Simulation summary

[r2SCAN] PbTlAs (P3̄m1): calculated VBM–CBM gap = 0.00 eV
[r2SCAN+rVV10] Ba₄H₄ICl₃ (P4mm): total magnetic moment per atom = 0.00 μB/atom
[r2SCAN+rVV10] I₃Br₂Cl (Cmcm): cell volume per atom = 35.6 Å^3/atom
[HSE06] NaAgN₂O₄ (C2/m): calculated lowest direct bandgap = 3.38 eV
[PBE] (100) NiZrSi₂ surface (Pmn2₁), d_slab = 5.8 Å (remark: doubtful: it includes the strain energy of another functional's geometry): surface energy σ = 1.37 J/m²
[PBEsol] YTe (P6̄m2): density ρ = 6.349 g/cm3, mean nearest-neighbour (NN) spacing = 3.074 angstrom, lattice constant a = 4.043 angstrom, length of lattice vector c = 4.000 angstrom, avg. NN distance at the Y site (6 neighbors) = 3.074 angstrom
[PBEsol] ordered Hf₀.₇₅Ti₀.₂₅O₂ (Fmm2), Zr dopant on a Hf site (ZrHf) (4-fold site), substituted fraction x = 1/6: lattice constant a = 7.072 angstrom, b = 7.046 angstrom, length of lattice vector c = 10.31 angstrom, ⟨d_NN⟩ (dopant site, 4-fold coordination) = 2.050 angstrom, ΔV_atom/V_atom = 0.417 %
[PET-OMAD-S (machine-learned potential)] stishovite (SiO₂): elastic stiffness c44 = 236.2 GPa, Poisson's ratio (Voigt–Reuss–Hill average) = 0.208, speed of sound (longitudinal, polycrystalline) = 11.43 km s⁻¹, shear sound speed (polycrystalline) = 6.936 km s⁻¹, Θ_D (elastic) = 1147 K; vs experiment: C44 252 GPa (stishovite (rutile structure), 298 K), Poisson's ratio 0.217 (single crystal, Hill average of measured single-crystal constants), longitudinal speed of sound 11.7 km/s (stishovite, 298 K, isotropic average from elastic moduli), transverse speed of sound 7.174 km/s (polycrystal, ultrasonic), Debye temperature 1217 K (stishovite, from elastic constants, from room-temperature mean sound velocity)
[r2SCAN+rVV10] WS4 (Pmmm): density ρ = 3.40 g/cm3, decomposition energy ΔE_d (compound minus competing phases) = 543 meV per atom, cohesive energy E_c = 4.15 eV per atom
[r2SCAN] Zn₅Mg₁₃Te₆O₃₆ (P1): cell volume per atom = 11.1 Å^3/atom
[optB86b-vdW] alpha-MoB₂ (P6/mmm): resistivity–mean free path product in the basal plane = 5.505 10⁻¹⁶ Ω m², (ρλ)_c = 4.638 10⁻¹⁶ Ω m²
[optB88-vdW] wurtzite AlP: conduction-band effective mass = 0.32 mₑ
[r2SCAN] Zr₂S (P6₃/mmc): cell volume per atom = 20.4 Å^3/atom
[PBE] hR6-CaSi₂, neutral interstitial Si (Siᵢ), supercell of 24 atoms: density of states within about 0.4 eV of the Fermi energy = 0.249 states/eV per atom
[PBEsol] Pb3Zn17S17 (P3m1): total magnetic moment per atom = 0.00 μB/atom
[PBEsol] ZnBeS₂ (P3m1), -3% equibiaxial strain in (0001): shear sound speed (polycrystalline) = 3.600 km s⁻¹, Θ_D (elastic) = 476.0 K
[r2SCAN] MgZnO2 (I41/amd): cell volume per atom = 9.5 Å^3/atom
[r2SCAN+rVV10] Sn₄CaLi₄Te₇ (P3̄m1): total magnetic moment per atom = 0.00 μB/atom
[optB88-vdW] Al₆ScLi (Fm3̄m): cell volume per atom = 17.3 Å^3/atom
[PBEsol] matlockite-type BaFCl (P4/nmm), (100) surface, 4.3 Å film: surface energy σ = 0.36 J/m²
[r2SCAN] tetrarooseveltite (BiAsO₄): density ρ = 7.60 g/cm3, decomposition energy ΔE_d (compound minus competing phases) = -136 meV per atom, cohesive energy E_c = 4.18 eV per atom; vs experiment: density 7.64 g/cm³ (tetrarooseveltite, scheelite type, from X-ray cell)
[r2SCAN] Mo₂CuO₇ (C2/c) (remark: the magnetic order is undecided): total magnetic moment per atom = 0.00 μB/atom
[PBEsol] TiYGe (P4/nmm): formation energy = -0.76 eV per atom
[PBE] B1 SrS, -0.75% equibiaxial strain in (001): m_h* (harmonic average over directions) = 0.517 mₑ
[PBE] PbPt₃Ho₃Ge₂ (P6̄2m): formation energy = -0.91 eV per atom
[WC] Zn₂MgS₃ (I4̄m2): calculated minimum direct band gap = 2.491 eV
[r2SCAN with spin-orbit coupling] defect chalcopyrite In₂ZnTe₄: single-axis share of the spin texture at the conduction band minimum in r²SCAN = 50 %, r²SCAN spin-splitting energy ΔE at the CBM = 2 meV, valence-band-edge spin splitting calculated with r²SCAN = 2 meV, Δ_SO (r2SCAN+SOC) = 0.808 eV, r2SCAN Rashba coefficient α_R at the CBM = 0.28 eV Å
[LDA] TlLiSe (P4/nmm): cell volume per atom = 22.0 Å^3/atom
[r2SCAN+D4, averaged at 300 K] CuLi₅I₃Br₃ (P31m): average hole effective mass = 3.43 mₑ
[r2SCAN+rVV10] Th₃Pr₅S₆ (R3̄m), NM calculation: density ρ = 7.10 g/cm3, Fermi-level density of states = 1.036 per eV per atom
[r2SCAN] Ag (Fm-3m), +1.5% shear strain between [001] and [110]: avg. Fermi velocity v_F = 14.67 10⁵ m/s, polarization-averaged intraband plasma energy = 9.313 eV, directionally averaged resistivity–mean free path product = 8.561 10⁻¹⁶ Ω m², shear stress τ = 0.321 GPa; vs experiment: unstrained Ag (Fm-3m): plasma energy 9.01 eV (Drude fit by eye to infrared optical constants)
[LDA] TiSi₃C₄ (P4̄m2), +2% equibiaxial strain in (001) (remark: doubtful): m_h* (harmonic average over directions) = 0.683 mₑ